First-principles data

vacancy-ordered double perovskite PtRb₂Cl₆ (Fm3̄m, No. 225)
functional: DFT-HSE06
cell volume per atom: 29.0 A^3/atom
measured: volume = 26.81 Å³/atom (diffraction)

GaCrCu₂O₄ (C2/m, No. 12)
functional: DFT-r2SCAN
elastic-constant Debye temperature TD: 492.4 K

AlGeTe (R3̄m, No. 166)
functional: HSE06+D3
isotopically pure mean κL at 300 K (HSE06, BTE): 20.18 W m⁻¹ K⁻¹

KFeSe₂O₈ (C2/m, No. 12)
functional: r²SCAN+U shifted to the HSE06 gap
absorption threshold for vertical transitions at α = 1 μm⁻¹: 4.11 eV
theoretical onset energy in excess of the band gap Eg: 0.26 eV
absorption threshold for vertical transitions at α = 10 μm⁻¹: 4.32 eV
absorption coefficient at 589 nm from direct transitions: 0.00 per μm
theoretical maximum power conversion efficiency of a 0.5 μm thick solar cell from direct absorption: 0.0 %